We ran r²SCAN on YScCu4 in Immm, orthorhombic and found that its elastic stiffness C44 is 17.9 GPa, its elastic stiffness C55 is 24.2 GPa and its elastic stiffness C66 is 22.3 GPa. We ran r²SCAN on LaRuAsF in P4/nmm, tetragonal and found that its elastic stiffness C11 is 211 GPa, its elastic stiffness C12 is 80.8 GPa, its elastic stiffness C13 is 92.4 GPa, its elastic stiffness C33 is 127 GPa, its elastic stiffness C44 is 62.3 GPa and its elastic stiffness C66 is 82.6 GPa. We ran r2SCAN+rVV10 on C18H14MnN8O4 in P-1, triclinic and found that its elastic stiffness C45 is -0.3 GPa, its elastic stiffness C46 is -0.4 GPa and its elastic stiffness C56 is 2.6 GPa. We ran r²SCAN on La8Zn2Sn in C2/m, monoclinic and found that its elastic stiffness C11 is 50.6 GPa, its elastic stiffness C12 is 26.3 GPa, its elastic stiffness C13 is 38.1 GPa, its elastic stiffness C22 is 54.5 GPa, its elastic stiffness C23 is 24.5 GPa and its elastic stiffness C33 is 62.6 GPa. When MgTi5N6 in C2/m, monoclinic is calculated with r²SCAN, the elastic stiffness C44 is 205 GPa, the elastic stiffness C55 is 204 GPa, the elastic stiffness C66 is 202 GPa, the elastic stiffness C15 is -10.0 GPa, the elastic stiffness C25 is 16.4 GPa and the elastic stiffness C35 is -0.3 GPa. When YMO in P63cm, hexagonal is calculated with r2SCAN+U and HSE06, the elastic stiffness C11 is 228 GPa, the elastic stiffness C12 is 112 GPa, the elastic stiffness C13 is 128 GPa, the elastic stiffness C33 is 326 GPa and the elastic stiffness C44 is 101 GPa. When it is measured, the C11 is 185 GPa (hexagonal, single crystal, 4 K, pulsed-echo ultrasound), the C33 is 298 GPa (hexagonal, single crystal, 4 K, pulsed-echo ultrasound) and the C44 is 98.6 GPa (hexagonal, single crystal, 4 K, pulsed-echo ultrasound). When Cu5Sn2S7 in C2, monoclinic is calculated with r²SCAN, the elastic stiffness C44 is 41.4 GPa, the elastic stiffness C55 is 26.2 GPa, the elastic stiffness C66 is 42.6 GPa, the elastic stiffness C15 is -11.6 GPa, the elastic stiffness C25 is 0.4 GPa and the elastic stiffness C35 is 11.1 GPa. We ran r²SCAN on Sc4AsPS2 in P2/m and found that its elastic stiffness C46 is 18.8 GPa. When SrPtGeSi in Cmcm, orthorhombic is calculated with r²SCAN, the elastic stiffness C11 is 143 GPa, the elastic stiffness C12 is 53.9 GPa, the elastic stiffness C13 is 52.2 GPa, the elastic stiffness C22 is 154 GPa, the elastic stiffness C23 is 80.8 GPa and the elastic stiffness C33 is 145 GPa. We ran r²SCAN on Nb2Co2GaBi in I-42d, tetragonal and found that its elastic stiffness C11 is 298 GPa, its elastic stiffness C12 is 99.3 GPa, its elastic stiffness C13 is 96.0 GPa, its elastic stiffness C33 is 292 GPa, its elastic stiffness C44 is 72.7 GPa and its elastic stiffness C66 is 75.6 GPa. When α-tin(II) pyrophosphate in P21/c, monoclinic is calculated with r²SCAN, the elastic stiffness C46 is 0.3 GPa. When CsEuSiS4 in P212121, orthorhombic is calculated with r2SCAN+rVV10, the elastic stiffness C44 is 11.1 GPa, the elastic stiffness C55 is 7.3 GPa and the elastic stiffness C66 is 14.7 GPa. We ran r2SCAN+U on Mg10FeO11 in P-1, triclinic and found that its elastic stiffness C45 is -4.8 GPa, its elastic stiffness C46 is -8.2 GPa and its elastic stiffness C56 is -5.8 GPa. When YMg5Ni in Cmcm, orthorhombic is calculated with r²SCAN, the elastic stiffness C11 is 62.7 GPa, the elastic stiffness C12 is 47.9 GPa, the elastic stiffness C13 is 51.0 GPa, the elastic stiffness C22 is 76.4 GPa, the elastic stiffness C23 is 31.4 GPa and the elastic stiffness C33 is 61.9 GPa. When SrPdF6 in R-3m, rhombohedral is calculated with r²SCAN, the elastic stiffness C11 is 85.0 GPa, the elastic stiffness C12 is 54.5 GPa, the elastic stiffness C13 is 42.2 GPa, the elastic stiffness C33 is 152 GPa, the elastic stiffness C44 is 30.5 GPa and the elastic stiffness C14 is -1.1 GPa. We ran r²SCAN on BaGeSi in Pmmm, orthorhombic and found that its elastic stiffness C44 is 19.1 GPa, its elastic stiffness C55 is 12.2 GPa and its elastic stiffness C66 is 36.5 GPa.